First-principles data

At the r²SCAN level, YbAg (Pm3̄m) shows a constant-volume heat capacity (Cv, 50 K) of 33.8 J/(mol K), a constant-volume heat capacity (Cv, 100 K) of 44.8 J/(mol K), a constant-volume heat capacity (Cv, 200 K) of 48.6 J/(mol K), a constant-volume heat capacity (Cv, 298 K) of 49.2 J/(mol K), a constant-volume heat capacity (Cv, 600 K) of 49.8 J/(mol K) and a constant-volume heat capacity (Cv, 1000 K) of 49.8 J/(mol K).

According to r2SCAN+U, Sr₃YCoO₆ (R3̄c) has a constant-volume heat capacity (Cv, 50 K) of 33 J/(mol K), a constant-volume heat capacity (Cv, 100 K) of 98 J/(mol K), a constant-volume heat capacity (Cv, 200 K) of 185 J/(mol K), a constant-volume heat capacity (Cv, 298 K) of 224 J/(mol K), a constant-volume heat capacity (Cv, 600 K) of 260 J/(mol K) and a constant-volume heat capacity (Cv, 1000 K) of 270 J/(mol K).

According to r²SCAN, Fe2VGa (Fm-3m) has a constant-volume heat capacity (Cv, 50 K) of 12.8 J/(mol K), a constant-volume heat capacity (Cv, 100 K) of 48.4 J/(mol K), a constant-volume heat capacity (Cv, 200 K) of 81.2 J/(mol K), a constant-volume heat capacity (Cv, 298 K) of 90.8 J/(mol K), a constant-volume heat capacity (Cv, 600 K) of 97.6 J/(mol K) and a constant-volume heat capacity (Cv, 1000 K) of 98.8 J/(mol K).

At the r²SCAN level, BiCuSnS₄ (Imma) shows a constant-volume heat capacity (Cv, 50 K) of 54.6 J/(mol K), a constant-volume heat capacity (Cv, 100 K) of 107.8 J/(mol K), a constant-volume heat capacity (Cv, 200 K) of 150.5 J/(mol K), a constant-volume heat capacity (Cv, 298 K) of 163.1 J/(mol K), a constant-volume heat capacity (Cv, 600 K) of 171.5 J/(mol K) and a constant-volume heat capacity (Cv, 1000 K) of 173.6 J/(mol K).

At the r2SCAN+U level, MgMn2GaO6 (P1) shows a constant-volume heat capacity (Cv, 50 K) of 12 J/(mol K), a constant-volume heat capacity (Cv, 100 K) of 53 J/(mol K), a constant-volume heat capacity (Cv, 200 K) of 138 J/(mol K), a constant-volume heat capacity (Cv, 298 K) of 184 J/(mol K), a constant-volume heat capacity (Cv, 600 K) of 230 J/(mol K) and a constant-volume heat capacity (Cv, 1000 K) of 242 J/(mol K).

According to r²SCAN, NaTa₃O₈ (Ibam) has a constant-volume heat capacity (Cv, 50 K) of 36 J/(mol K), a constant-volume heat capacity (Cv, 100 K) of 96 J/(mol K), a constant-volume heat capacity (Cv, 200 K) of 179 J/(mol K), a constant-volume heat capacity (Cv, 298 K) of 223 J/(mol K), a constant-volume heat capacity (Cv, 600 K) of 275 J/(mol K) and a constant-volume heat capacity (Cv, 1000 K) of 289 J/(mol K).

At the r²SCAN level, Ba₂ZrSnO₆ (Fm3̄m) shows a constant-volume heat capacity (Cv, 50 K) of 42 J/(mol K), a constant-volume heat capacity (Cv, 100 K) of 103 J/(mol K), a constant-volume heat capacity (Cv, 200 K) of 173 J/(mol K), a constant-volume heat capacity (Cv, 298 K) of 205 J/(mol K), a constant-volume heat capacity (Cv, 600 K) of 236 J/(mol K) and a constant-volume heat capacity (Cv, 1000 K) of 244 J/(mol K).

At the r2SCAN+U+rVV10 level, monoclinic CrI₃ shows a constant-volume heat capacity (Cv, 50 K) of 49.2 J/(mol K), a constant-volume heat capacity (Cv, 100 K) of 76.8 J/(mol K), a constant-volume heat capacity (Cv, 200 K) of 92.4 J/(mol K), a constant-volume heat capacity (Cv, 298 K) of 96.4 J/(mol K), a constant-volume heat capacity (Cv, 600 K) of 98.8 J/(mol K) and a constant-volume heat capacity (Cv, 1000 K) of 99.6 J/(mol K).

According to r2SCAN+rVV10, La₃MgAlSe₇ (P6₃) has a constant-volume heat capacity (Cv, 50 K) of 109 J/(mol K), a constant-volume heat capacity (Cv, 100 K) of 206 J/(mol K), a constant-volume heat capacity (Cv, 200 K) of 266 J/(mol K), a constant-volume heat capacity (Cv, 298 K) of 283 J/(mol K), a constant-volume heat capacity (Cv, 600 K) of 295 J/(mol K) and a constant-volume heat capacity (Cv, 1000 K) of 298 J/(mol K).

According to r²SCAN, half-Heusler ScPdBi has a constant-volume heat capacity (Cv, 50 K) of 27.3 J/(mol K), a constant-volume heat capacity (Cv, 100 K) of 53.7 J/(mol K), a constant-volume heat capacity (Cv, 200 K) of 68.4 J/(mol K), a constant-volume heat capacity (Cv, 298 K) of 71.7 J/(mol K), a constant-volume heat capacity (Cv, 600 K) of 74.1 J/(mol K) and a constant-volume heat capacity (Cv, 1000 K) of 74.4 J/(mol K).

At the r2SCAN+rVV10 level, Cs₂PtO₂ (I4/mmm) shows a constant-volume heat capacity (Cv, 50 K) of 63.0 J/(mol K), a constant-volume heat capacity (Cv, 100 K) of 88.5 J/(mol K), a constant-volume heat capacity (Cv, 200 K) of 104.0 J/(mol K), a constant-volume heat capacity (Cv, 298 K) of 111.5 J/(mol K), a constant-volume heat capacity (Cv, 600 K) of 120.0 J/(mol K) and a constant-volume heat capacity (Cv, 1000 K) of 123.0 J/(mol K).

At the r²SCAN level, Sr₃CdIrO₆ (R3̄c) shows a constant-volume heat capacity (Cv, 50 K) of 48 J/(mol K), a constant-volume heat capacity (Cv, 100 K) of 119 J/(mol K), a constant-volume heat capacity (Cv, 200 K) of 198 J/(mol K), a constant-volume heat capacity (Cv, 298 K) of 232 J/(mol K), a constant-volume heat capacity (Cv, 600 K) of 262 J/(mol K) and a constant-volume heat capacity (Cv, 1000 K) of 270 J/(mol K).

At the r2SCAN+U level, CuNiAuO₄ (Imma) shows a constant-volume heat capacity (Cv, 50 K) of 22.4 J/(mol K), a constant-volume heat capacity (Cv, 100 K) of 60.2 J/(mol K), a constant-volume heat capacity (Cv, 200 K) of 115.5 J/(mol K), a constant-volume heat capacity (Cv, 298 K) of 142.1 J/(mol K), a constant-volume heat capacity (Cv, 600 K) of 165.2 J/(mol K) and a constant-volume heat capacity (Cv, 1000 K) of 170.8 J/(mol K).

According to r²SCAN, GePN₃ (P2₁) has a constant-volume heat capacity (Cv, 50 K) of 6.0 J/(mol K), a constant-volume heat capacity (Cv, 100 K) of 23.0 J/(mol K), a constant-volume heat capacity (Cv, 200 K) of 52.5 J/(mol K), a constant-volume heat capacity (Cv, 298 K) of 73.5 J/(mol K), a constant-volume heat capacity (Cv, 600 K) of 104.5 J/(mol K) and a constant-volume heat capacity (Cv, 1000 K) of 116.5 J/(mol K).

According to r²SCAN, Cd₂P₃I (C2/c) has a constant-volume heat capacity (Cv, 50 K) of 55.8 J/(mol K), a constant-volume heat capacity (Cv, 100 K) of 89.4 J/(mol K), a constant-volume heat capacity (Cv, 200 K) of 122.4 J/(mol K), a constant-volume heat capacity (Cv, 298 K) of 135.0 J/(mol K), a constant-volume heat capacity (Cv, 600 K) of 145.8 J/(mol K) and a constant-volume heat capacity (Cv, 1000 K) of 148.2 J/(mol K).

At the r²SCAN level, MgSeO₃·2H₂O (P2₁/c) shows a constant-volume heat capacity (Cv, 50 K) of 22 J/(mol K), a constant-volume heat capacity (Cv, 100 K) of 64 J/(mol K), a constant-volume heat capacity (Cv, 200 K) of 121 J/(mol K), a constant-volume heat capacity (Cv, 298 K) of 157 J/(mol K), a constant-volume heat capacity (Cv, 600 K) of 207 J/(mol K) and a constant-volume heat capacity (Cv, 1000 K) of 232 J/(mol K).

According to r²SCAN, Nb₂O₂F₃ (C2/c) has a constant-volume heat capacity (Cv, 50 K) of 16.8 J/(mol K), a constant-volume heat capacity (Cv, 100 K) of 56.7 J/(mol K), a constant-volume heat capacity (Cv, 200 K) of 114.1 J/(mol K), a constant-volume heat capacity (Cv, 298 K) of 140.0 J/(mol K), a constant-volume heat capacity (Cv, 600 K) of 164.5 J/(mol K) and a constant-volume heat capacity (Cv, 1000 K) of 170.8 J/(mol K).

At the r²SCAN level, Sc2C (P-3m1) shows a constant-volume heat capacity (Cv, 50 K) of 6.6 J/(mol K), a constant-volume heat capacity (Cv, 100 K) of 25.8 J/(mol K), a constant-volume heat capacity (Cv, 200 K) of 51.0 J/(mol K), a constant-volume heat capacity (Cv, 298 K) of 61.8 J/(mol K), a constant-volume heat capacity (Cv, 600 K) of 71.1 J/(mol K) and a constant-volume heat capacity (Cv, 1000 K) of 73.5 J/(mol K).

At the r²SCAN level, tetragonal MoB shows a constant-volume heat capacity (Cv, 50 K) of 2.8 J/(mol K), a constant-volume heat capacity (Cv, 100 K) of 12.8 J/(mol K), a constant-volume heat capacity (Cv, 200 K) of 27.8 J/(mol K), a constant-volume heat capacity (Cv, 298 K) of 36.4 J/(mol K), a constant-volume heat capacity (Cv, 600 K) of 45.8 J/(mol K) and a constant-volume heat capacity (Cv, 1000 K) of 48.2 J/(mol K). In experiments on it, the heat capacity is 39.4 J/(mol K) (polycrystal, 298.16 K, drop calorimetry).

At the r²SCAN level, Al(SeO4)F (C2/c) shows a constant-volume heat capacity (Cv, 50 K) of 14.0 J/(mol K), a constant-volume heat capacity (Cv, 100 K) of 44.1 J/(mol K), a constant-volume heat capacity (Cv, 200 K) of 92.4 J/(mol K), a constant-volume heat capacity (Cv, 298 K) of 120.4 J/(mol K), a constant-volume heat capacity (Cv, 600 K) of 155.4 J/(mol K) and a constant-volume heat capacity (Cv, 1000 K) of 167.3 J/(mol K).

At the r2SCAN+rVV10 level, RbAuTe (Pmma) shows a constant-volume heat capacity (Cv, 50 K) of 49.8 J/(mol K), a constant-volume heat capacity (Cv, 100 K) of 65.4 J/(mol K), a constant-volume heat capacity (Cv, 200 K) of 72.0 J/(mol K), a constant-volume heat capacity (Cv, 298 K) of 73.5 J/(mol K), a constant-volume heat capacity (Cv, 600 K) of 74.4 J/(mol K) and a constant-volume heat capacity (Cv, 1000 K) of 74.7 J/(mol K).

At the r²SCAN level, Ba₃CaPdO₆ (R3̄c) shows a constant-volume heat capacity (Cv, 50 K) of 50 J/(mol K), a constant-volume heat capacity (Cv, 100 K) of 114 J/(mol K), a constant-volume heat capacity (Cv, 200 K) of 197 J/(mol K), a constant-volume heat capacity (Cv, 298 K) of 232 J/(mol K), a constant-volume heat capacity (Cv, 600 K) of 263 J/(mol K) and a constant-volume heat capacity (Cv, 1000 K) of 270 J/(mol K).

According to r²SCAN, Mg3InGaO6 (R3m) has a constant-volume heat capacity (Cv, 50 K) of 20 J/(mol K), a constant-volume heat capacity (Cv, 100 K) of 66 J/(mol K), a constant-volume heat capacity (Cv, 200 K) of 154 J/(mol K), a constant-volume heat capacity (Cv, 298 K) of 205 J/(mol K), a constant-volume heat capacity (Cv, 600 K) of 253 J/(mol K) and a constant-volume heat capacity (Cv, 1000 K) of 266 J/(mol K).

At the r2SCAN+rVV10 level, Hg(HF)₂(AsF₆)₂ (P1̄) shows a constant-volume heat capacity (Cv, 50 K) of 95 J/(mol K), a constant-volume heat capacity (Cv, 100 K) of 171 J/(mol K), a constant-volume heat capacity (Cv, 200 K) of 285 J/(mol K), a constant-volume heat capacity (Cv, 298 K) of 352 J/(mol K), a constant-volume heat capacity (Cv, 600 K) of 424 J/(mol K) and a constant-volume heat capacity (Cv, 1000 K) of 446 J/(mol K).